When Al2VS4 (C2/m, no. 12) is calculated with r²SCAN, the mean Bader charge (Al) is 2.37 e, the mean Bader charge (V) is 1.33 e and the mean Bader charge (S) is -1.52 e.
When BeZrIrAl (F-43m, no. 216) is calculated with rSCAN, the volume is 15 Å³/atom.
We ran WC on Cu5Al4 (I4/mmm, no. 139) (remark: doubtful: it includes the strain energy of another functional's geometry) and found that its formation energy is -0.1 eV/atom.
We ran G₀W₀@r²SCAN, plus r²SCAN's shift by spin-orbit coupling on beta-NaFeO2-type lithium gallium disulfide (on the r2SCAN structure) and found that its computed least direct gap is 4.89 eV. As measured, it has a band gap of 4.15 eV (orthorhombic Pna21, single crystal, optical absorption).
We ran r²SCAN+rVV10 on Cs3SmEr2S6 (C2/m) (remark: 4f levels left out) and found that its energy above hull is 5 meV/atom and its density is 5.21 g/cm³.
When VRhGa (P6_3/mmc, no. 194) is calculated with r²SCAN, the plasma frequency is 3.44 eV, the rms Fermi velocity is 3.30 ×10⁵ m/s, the resistivity times mean free path is 14.6 ×10⁻¹⁶ Ω m², the lowest plasma frequency is 1.75 eV, the highest plasma frequency is 4.02 eV and the resistivity times mean free path along best axis is 11.0 ×10⁻¹⁶ Ω m².
When K2SeO4 (Fddd) is calculated with r²SCAN, the formation energy is -1.5 eV/atom. Experiment gives K2SeO4 (orthorhombic, Pnma) a formation enthalpy of -1120 kJ/mol.
When chalcopyrite cadmium silicon diarsenide is calculated with HSE06, the computed least direct gap is 1.43 eV and the computed band gap with spin-orbit coupling is 1.38 eV. Experiment gives it a band gap of 1.55 eV (chalcopyrite, at Γ) and a band gap of 1.6 eV (chalcopyrite, 298 K).
We ran r²SCAN+rVV10 on BaCrSb (P4/nmm) and found that its largest atomic moment is 3.97 μB, its magnetisation is 0.00 T and its lead of parallel spins over the best other order is -262 meV per magnetic atom.
We ran r²SCAN on WFeP8 (P-31c, no. 163) and found that its interband ε2 (0.5 eV) is 16, its interband ε2 (0.75 eV) is 16, its interband ε2 (1 eV) is 9.7, its interband ε2 (1.25 eV) is 10, its interband ε2 (1.5 eV) is 17 and its interband ε2 (2 eV) is 15.
We ran r²SCAN on Ni4AuS8 (F-43m, no. 216) and found that its nearest neighbours (Ni–S) is 2.26 Å and its nearest neighbours (Au–S) is 2.37 Å.
We ran PBEsol on Sr2TiPtO6 (I4/m) (remark: doubtful: two programs disagree under PBEsol) and found that its hole mass (harmonic mean over directions) is 1.808 m_e.
We ran rev-vdW-DF2 on BaSr2CaSe4 (P2/m) and found that its lowest optical phonon at the zone centre (negative if imaginary) is 61.26 cm⁻¹.
When La2GeTe4 (P-4m2, no. 115) is calculated with r²SCAN+rVV10, the computed band gap is 0.0 eV.
We ran r²SCAN on the (0001) facet of Ba4Mn3ScO12 (R-3m, no. 166) (terminated by a half-occupied layer of Sc over 3 O) and found that its outer atoms move out from slab middle (Sc) is -0.28 Å.
We ran evGW0 on pyrochlore cadmium pyrotantalate and found that its computed band gap is 4.0 eV. When it is measured, the band gap is 3.35 eV.
We ran r²SCAN with HSE06 band edges on antisite S on the Ga sublattice in Ga2SiS (I-42d, no. 122) (in the growth that favours it most) (remark: further charges may be stable) and found that its formation energy with Fermi level at valence band top (charge 0) is 2.48 eV and its formation energy with Fermi level at valence band top (charge -1) is 3.05 eV.
We ran r²SCAN on the (0 0 1) facet of HoIrSi2 (Cmcm, no. 63) and found that its surface energy is 1.4 J/m2.
We ran r²SCAN on the (0 0 1) facet of CuZn2GaTe4 (I-42m, no. 121) and found that its surface energy is 0.5 J/m2.
We ran HSE06 on SrTeSe2 (Cmc2_1, no. 36) and found that its computed band gap is 0.9 eV.
When Zr2Cu (I4/mmm, no. 139) is calculated with r²SCAN, the interband ε2 (3 eV) is 12 and the interband ε2 (5 eV) is 10.
We ran r²SCAN+U on dipotassium nickel tetrafluoride (I4/mmm, no. 139) (remark: without LO-TO splitting) and found that its highest zone-center phonon frequency is 456 cm-1.
When the (2 1 0) facet of ordered Mg0.2Cd0.8S (I-4, no. 82) (terminated by MgCd4S5 over MgCd4S5) is calculated with r²SCAN+rVV10, the tensile surface stress averaged over directions is 0.1 N/m.
We ran r²SCAN with spin–orbit coupling on V2Ru3Ge2 (R3m, no. 160) and found that its r2SCAN gap with the coupling is 0.00 eV.